Computed values

[r2SCAN] rhombohedral ThCe3Na4S8 (R-3m, No. 166): calculated band gap = 0.0 eV
[HSE06] RbMgFeF6 (Imma): calculated band gap = 5.2 eV
[r2SCAN] tetragonal SnZn2Te4 (I-4, No. 82): calculated band gap = 0.7 eV
[HSE06] monoclinic PuAcK2Te4 (P2/m, No. 10): calculated band gap = 2.2 eV
[HSE06] orthorhombic AmCuRaS3 (Cmcm, No. 63): calculated band gap = 1.2 eV
[PBEsol] trigonal MoTiSiC3 (P3m1, No. 156): calculated band gap = 0.0 eV
[HSE06] monoclinic Sn2In2Te5 (C2/m, No. 12): calculated band gap = 0.3 eV
[DD-r2SCANH with spin-orbit coupling] orthorhombic LaOS (Cmce, No. 64): calculated band gap = 3.0 eV [experiment: band gap 2.56 eV (powder, diffuse reflectance)]
[HSE06] monoclinic FeNaF4 (P21/c, No. 14): calculated band gap = 5.2 eV
[r2SCAN] trigonal Zn2BeMgTe4 (P3m1, No. 156): calculated band gap = 2.2 eV
[HSE06] orthorhombic Al2B3N5 (Imm2, No. 44), under biaxial strain of +1% in the (001) plane: calculated band gap = 4.5 eV
[r2SCAN] tetragonal Pd4MnSr2Ge3 (P-4m2, No. 115): calculated band gap = 0.0 eV
[HSE06] monoclinic RhCd2KF8 (P2/m, No. 10): calculated band gap = 3.9 eV
[LDA] tetragonal PdMnCo2 (P4/nmm, No. 129): calculated band gap = 0.0 eV
[HSE06] tetragonal CaFr2Cl4 (I4/mmm, No. 139): calculated band gap = 6.2 eV
[HSE06] orthorhombic NiNa2Se2 (Cmc21, No. 36): calculated band gap = 1.9 eV
[GW (G0W0 from r2SCAN)] chalcopyrite MgGeAs2, start: r²SCAN: calculated band gap = 1.7 eV
[optB88-vdW] tetragonal IrCr5 (P4/mmm, No. 123): calculated band gap = 0.0 eV
[HSE06] rhombohedral AlZnAsSe (R3m, No. 160), under biaxial strain of -0.5% in the (0001) plane: calculated band gap = 2.5 eV
[HSE06] monoclinic SnUNa2Te4 (P2/m, No. 10): calculated band gap = 0.9 eV
[LDA] tetragonal Al2CuCo (P4/mmm, No. 123), fixed RuCuAl2 cell: calculated band gap = 0.0 eV
[HSE06] orthorhombic Y3Lu5O12 (I212121, No. 24): calculated band gap = 5.5 eV
[HSE06] hexagonal Cr2N: calculated band gap = 0.0 eV [experiment: band gap 0 eV (metallic, no gap)]
[HSE06] orthorhombic InAgLa2Se5 (Cmc21, No. 36): calculated band gap = 1.6 eV